First-principles data

Calculations on CrFe6Al5 in Cmmm, no. 65 with r²SCAN yield a calculated energy gap of 0.00 eV.

With DSH, we obtain for C30H12O4 in P-1, no. 2 (pressure: 8 GPa) a calculated energy gap of 1.82 eV. In the lab, C30H12O4 (P-1) shows an optical gap of 2.2 eV (film, UV-vis absorption onset).

Calculations on bismuth trisulfide in P6_3mc, no. 186 with HSE06 yield a calculated energy gap of 1.30 eV. Measurements on Bi2S3 (orthorhombic, Pnma) find a band gap of 1.3 eV.

With MVS, we obtain for HfO2 in Pa-3 a calculated energy gap of 4.74 eV. Experiment gives HfO2 (phase not stated) a band gap of 5.6 eV.

With DD-RSH-CAM, we obtain for LiO in P42/mnm (at 5 GPa) a calculated energy gap of 8.85 eV. In experiments on LiO (P63/mmc) at ambient pressure, the optical gap is 3.0 eV (powder, 295 K, UV/Vis diffuse reflectance).

Calculations on Hf3Te in I-4, no. 82 with HSE06 yield a calculated energy gap of 0.00 eV.

Calculations on Mg2PdO3 in Immm, no. 71 (at the lattice parameters of Mg2NiO3) with PBEsol (remark: doubtful: a missing or small moment may come from starting with too little spin, or none) yield a calculated energy gap of 0.00 eV.

With HSE06, we obtain for NiAu2In4 in R-3m a calculated energy gap of 0.00 eV.

With HSE06, we obtain for Pd2ZnAl in Fm-3m, no. 225 a calculated energy gap of 0.00 eV.

Calculations on La2AcGaN4 in Cmcm, no. 63 with HSE06 yield a calculated energy gap of 1.23 eV.

With HSE06, we obtain for the (010) face of LuH2O2Cl in P2_1/m, no. 11 (6.9 Å thick film) a calculated energy gap of 5.95 eV.

Calculations on orthorhombic CsAgCl2 with HSE06 yield a calculated energy gap of 3.79 eV. Measurements on it find an optical gap of 4.38 eV (powder, indirect, microcrystals grown with NaCl additive (Na/Ag = 0.5), Tauc plot).

With r²SCAN, we obtain for Ra2ThTiO6 in Fm-3m, no. 225 a calculated energy gap of 3.22 eV.

With vdW-DF, we obtain for W3Se5Te in Cm, no. 8 a calculated energy gap of 1.06 eV.

With HSE06, we obtain for the (110) face of Sr3YZn4 in P4/mmm, no. 123 (5.3 Å thick film) a calculated energy gap of 0.00 eV.

With AM05, we obtain for Rb2H2Se in C2/c, no. 15 a calculated energy gap of 3.11 eV.

Calculations on Ba2ScNpO6 in C2/m, no. 12 with HSE06 yield a calculated energy gap of 2.77 eV.

Calculations on Y4Al4O11 in P1, no. 1 with G0W0 with spin-orbit coupling yield a calculated energy gap of 3.55 eV.

With HSE06, we obtain for InGaAsP in R3m a calculated energy gap of 1.19 eV.

With r2SCAN+rVV10, we obtain for C4H10N4Si in P2_1, no. 4 a calculated energy gap of 5.56 eV.

With PBEsol, we obtain for SnTiH6 in Fm-3m, no. 225 a calculated energy gap of 0.00 eV.

Calculations on YBi3O6 in R-3, no. 148 with HSE06 yield a calculated energy gap of 3.51 eV.

Calculations on NiP2O7 in P-1, no. 2 with HSE06 yield a calculated energy gap of 1.12 eV.

With r2SCAN+rVV10, we obtain for Sn5S7 in P-3m1, no. 164 ((0001) biaxial strain, ε = -1.6%) a calculated energy gap of 0.00 eV.